Computed values

| Crystal | Symmetry | System | Functional | Remark | Result | measured |
|---|---|---|---|---|---|---|
| B4As3N | P-43m | - | PBE | - | ΔH_mix relative to BN (F-43m) and BAs (F-43m) 446.9 meV atom⁻¹ | - |
| ordered K0.5Na0.5CdP | Pmma | - | rev-vdW-DF2 | - | total magnetic moment per atom 0.00 μB/atom | - |
| half-Heusler NiTiGe | - | - | PBEsol | - | CBM effective mass 0.88 m_0 | - |
| stishovite (SiO2) | P4_2/mnm | at a pressure of 5 GPa | non-SCC DFTB (tight binding) | - | volume per atom 7.4 Å^3/atom | SiO2 (P42/mnm) at ambient pressure: volume 7.77 Å³/atom (diffraction) |
| Sn9Cu8NiMg9 | I-4m2 | - | r²SCAN | - | crystallographic density Dx 5.83 g/cm3; decomposition energy ΔEd (compound minus competing phases) 2 meV atom⁻¹; atomisation energy per atom 3.18 eV per atom; DOS at the Fermi level 0.37 per eV per atom | - |
| AuMg | P4/nmm | - | PBEsol | - | volume per atom 18.0 Å^3/atom | AuMg (Pm-3m): volume 17.48 Å³/atom (diffraction) |
| vacancy-ordered double perovskite Cs2SnCl6 | Fm-3m | at 6 GPa | PBEsol | without LO-TO splitting | maximum zone-center phonon frequency (no LO-TO splitting) 327 1/cm | Cs2SnCl6 (vacancy-ordered double perovskite, Fm-3m) at ambient pressure: highest zone-centre phonon 308 cm⁻¹ (powder, Raman spectroscopy) |
| cubic BAs | F-43m | - | PBEsol | without LO-TO splitting | maximum zone-center phonon frequency (no LO-TO splitting) 693 1/cm | highest zone-centre phonon 698 cm⁻¹ (zinc blende, single crystal, 294 K, Raman spectroscopy) |
| corundum-type Co2O3 | - | - | r2SCAN, of the electrons alone, at long wavelengths | - | refraction index 3.506; birefringence Δn 0.209 | - |
| rhombohedral InSe | - | 2D slab, 2L | PBE+D3(BJ) | - | energy of cleavage 0.31 J/m^2 | - |
| Na2KSb | Fm-3m | at a pressure of 3 GPa | PBEsol | - | softest optical mode frequency at q = 0 (negative if unstable) 116.2 1/cm; average κL at 300 K 2.853 W/(m K); directionally averaged lattice thermal conductivity at 300 K without isotope scattering 2.860 W/(m K) | - |
| ZnNi2Y | Fm-3m | - | r2SCAN, for the best-conducting or the mean polarisation | - | first plasmon energy Ep (best-conducting or mean polarisation) 14.06 eV | - |
| cubic TiPbO3 | Pm-3m | - | HSE06 | - | volume per atom 12.1 Å^3/atom | TiPbO3 (P4mm): volume 12.67 Å³/atom (158 K, diffraction) |
| Ca(OH)Cl | P63mc | - | r2SCAN+rVV10 | - | crystallographic density Dx 2.40 g/cm3; decomposition energy ΔEd (compound minus competing phases) 28 meV atom⁻¹; atomisation energy per atom 4.55 eV per atom | - |
| BN | F-43m | +1% biaxial strain in the (001) plane | MACE-MPA-0 (machine-learned potential) | - | volume per atom 6.1 Å^3/atom | unstrained BN (F-43m): volume 5.91 Å³/atom (diffraction) |
| Ti2O3F | C2/m | - | r2SCAN+rVV10 | - | crystallographic density Dx 4.03 g/cm3; decomposition energy ΔEd (compound minus competing phases) 100 meV atom⁻¹; atomisation energy per atom 6.54 eV per atom; DOS at the Fermi level 0.33 per eV per atom | Ti2O3F (rutile, P42/mnm): density 4.26 g/cm³ (X-ray density, X-ray cell) |
| K2Ca3Ge8 | C2/m | - | r²SCAN | - | crystallographic density Dx 3.54 g/cm3; atomisation energy per atom 3.40 eV per atom | - |
| AlZnBaI7 | P1 | - | r2SCAN+rVV10 | - | crystallographic density Dx 4.32 g/cm3; decomposition energy ΔEd (compound minus competing phases) 43 meV atom⁻¹; atomisation energy per atom 2.88 eV per atom | - |
| pyrite-type NiSe2 | Pa-3 | - | r2SCAN+rVV10 | - | volume per atom 17.9 Å^3/atom | volume 17.65 Å³/atom (diffraction) |
| La3Sb | Pm-3m | - | PBE | - | volume per atom 31.4 Å^3/atom | - |
| B3 AlSb | - | ε_[001] = +3%, uniaxial | PBEsol | - | polycrystalline longitudinal sound velocity 4.623 km/s; aggregate shear-wave velocity VS 2.624 km/s; θD from the mean sound velocity 281.2 K | unstrained AlSb (F-43m): longitudinal speed of sound 4.91 km/s, transverse speed of sound 2.84 km/s, Debye temperature 292 K (referred to 0 K) |
| KCl·H2O | Pmma | - | r2SCAN+rVV10 | - | volume per atom 18.1 Å^3/atom | - |
| NiMgF5 | P-1 | double counting: following, kelvin: 600 | PBEsol+DMFT at 600 K, paramagnetic | - | DMFT gap in the paramagnetic phase 4.7 eV; DMFT long-time local moment along one axis in the paramagnetic state, maximum over sites 2.8 Bohr magnetons; largest single-axis instantaneous local moment from dynamical mean-field theory 2.86 Bohr magnetons | - |
| GaZn2CuSe4 | I-4 | - | r²SCAN | - | total magnetic moment per atom 0.00 μB/atom | - |
| AlCa2Si3 | Fmmm | - | r²SCAN | - | volume per atom 21.2 Å^3/atom | - |
| Ga4Cu6S9 | Cm | - | LDA | - | crystallographic density Dx 4.85 g/cm3; DOS at the Fermi level 0.02 per eV per atom | - |
| Cr3Li4O8 | C2 | - | r2SCAN+U | - | max. atomic moment 1.71 Bohr magnetons; net magnetization 0.53 T; lowest energy among non-FM spin configurations, referenced to FM 2 meV per magnetic atom | - |
| AgLaCaSi2(010) | Cmcm | - | r²SCAN | - | γ_surf 0.55 J/m^2 | - |
| PdCa2As | Fm-3m | - | r²SCAN | - | volume per atom 22.1 Å^3/atom | - |
| Na2ZnC2O6 | R-3m | - | HSE06 | - | theoretical bandgap energy 4.69 eV | - |
| BaNI | C2/m | - | r2SCAN+rVV10 | - | ΔHf -1.28 eV per atom | - |
| H3Cu2O3Br | R-3m | same cell size and shape as H3Cu2O3Cl | PBEsol | - | theoretical bandgap energy 0.00 eV | - |